crystal	symmetry	case	expt.	functional	remark	result
Al7 N8 Y1	Cm	Y vacancy defect (VY)	-	hybrid DFT (HSE06)	-	(0/-) defect level above the top of the valence band 2.05 eV; (0/-) defect level below the bottom of the conduction band 2.48 eV; (-/2-) defect level above the top of the valence band 2.37 eV; (-/2-) defect level below the bottom of the conduction band 2.16 eV; (2-/3-) defect level above the top of the valence band 2.91 eV; (2-/3-) defect level below the bottom of the conduction band 1.62 eV
O2 Sn1	P-3m1	-	O2 Sn1 (phase not stated): density 6950 kg/m³, or 6.95 g/cm³ (tetragonal); O2 Sn1 (tetragonal, P42/mnm): cohesive energy 4.77 eV per atom (atomization enthalpy at 298 K, thermochemical cycle)	DFT (r2SCAN)	-	density 5.97 g/cm^3; decomposition energy ΔE_d (compound minus competing phases) 226 meV per atom; atomization energy per atom 4.62 eV atom⁻¹
scheelite-type ScVO4	-	Si on the vanadium site (Si_V)	-	r²SCAN with HSE06 band edges	-	number of unpaired spins in charge state +1 0.00; number of unpaired spins in charge state 0 1; number of unpaired spins in charge state -1 0.00
Ca1 Cu1 S3 Y1	P21/m	-	-	r²SCAN + SOC	-	VB spin splitting 0.00 meV; coefficient α of the SOC-induced valence-band spin splitting 0.00 eV Å; energy separation of the spin-split conduction bands 0.00 meV; conduction-band spin-splitting coefficient α 0.00 eV Å
Mo5SiB2 T2 phase	-	-	-	DFT (r2SCAN)	-	root mean square Fermi velocity 4.33 10⁵ m/s; Drude plasma frequency for E ∥ a 4.51 eV; plasma frequency along the b axis 4.51 eV; Drude plasma frequency for E ∥ c 4.96 eV
Hf3Zr4Fe2	P-1	-	-	DFT (r2SCAN)	-	EFG tensor eigenvalue V_zz for Fe 3.94 ×10²¹ V/m²; η of the EFG at Fe 0.86
C2 Cu1 S1 Sc4	P-6m2	-	-	PET-OMat-S (machine-learned potential)	-	frequency of the lowest Γ-point optical mode (negative values denote imaginary frequencies) 87.75 1/cm
rock-salt PbTe	Fm-3m	+0.75% uniaxial strain along [110]	unstrained PbTe (Fm-3m): electronic permittivity 31.8, refractive index 5.66 (at 10000 nm, 300 K)	DFT (PBEsol)	doubtful	relative permittivity ε_r (electronic contribution, averaged over directions) 30.20; static refractive index n(0) averaged over directions 5.496
Fe4 Sc1 Ti1 (110) surface	F-43m	terminated by half a plane of Fe over ScTiFe2	-	DFT (r2SCAN)	-	surface energy 2.42 J m-2
AlSiO3	P-31m	-	-	DFT (r2SCAN)	-	r²SCAN energy gap without spin-orbit interaction 5.89 eV
K2Te	Fm-3m	-	-	r²SCAN+rVV10	-	splitting of the top two valence bands 0.00 eV
Ag2 Ca3 In1	Cmmm	-	-	DFT (r2SCAN)	-	unscreened plasma energy of the conduction electrons 4.30 eV; unscreened plasma energy (minimum over polarisation directions) 3.60 eV; lowest plasmon energy 6.90 eV; Q_LSP (−ε′/ε″) at 633 nm 1.1; solar absorptance of an opaque sample 31 %; daylight transmission at 10 nm thickness 53 %
Co1 Cr1 Ta2	I4/mmm	-	-	optB86b-vdW	-	total magnetic moment per atom 0.26 μB/atom
Te1 Zn1	P6422	-	Te1 Zn1 (F-43m): bulk modulus 51 GPa	r²SCAN+rVV10	-	calculated direct band gap deformation potential ∂E_g,dir/∂ln V -5.67 eV; bulk modulus −V(∂P/∂V) 57.2 GPa
Cu6TiNbSe8	P-42m	-	-	DFT (r2SCAN)	-	distance between the nearest titanium and selenium atoms 2.41 Å; distance between the nearest copper and selenium atoms 2.43 Å; distance between the nearest niobium and selenium atoms 2.44 Å
ScBiO4	Cmmm	+0.5% biaxial strain in the (010) plane	-	MACE-MPA-0 (machine-learned potential)	-	elastic strain energy 0.735 meV per atom; average in-plane stress (σ_xx + σ_yy)/2 (tensile > 0) 1.729 GPa
Cu2 O1	Pn-3m	+3% biaxial strain in the (110) plane, other dimensions held	-	DFT (r2SCAN)	-	mean nearest-neighbor separation 1.875 Å; shortest bond length from O to its first coordination sphere 1.873 Å; distance from oxygen to the furthest atom in its first coordination sphere 1.879 Å
Be16 Ge7 P32 Si8 Ti1	I-4	-	-	r²SCANh	-	E_f -0.41 eV atom⁻¹
Co1 I2 O6	P21	at 300 K	-	DFT (r2SCAN)	-	cubic force at classical thermal amplitudes (% of harmonic) 17; 4ph percentage of the scattering rate of heat-carrying modes 9; percentage of κ_lat carried by phonon coherences 13
Ge5 Ir2	C2/c	-	-	hybrid DFT (HSE06)	-	calculated bandgap 0.00 eV
CuMg3O4	I4/mmm	-	-	r²SCAN+U+rVV10	-	density 4.49 g/cm^3; decomposition energy ΔE_d (compound minus competing phases) 37 meV per atom
N10 Ta5 V1	Amm2	-	-	DFT (r2SCAN)	doubtful: the cell and its end members may not have kept one structure	mixing enthalpy with respect to Cmcm Ta3N5 and Cmcm V3N5 38.86 meV per atom
Ga1 In4 P5	R3m	-	-	DFT (r2SCAN)	without LO-TO splitting	top zone-centre optical mode 364 1/cm
Ni1 O2	Pnma	-	-	r²SCAN+U	-	volume 9.0 Å³/atom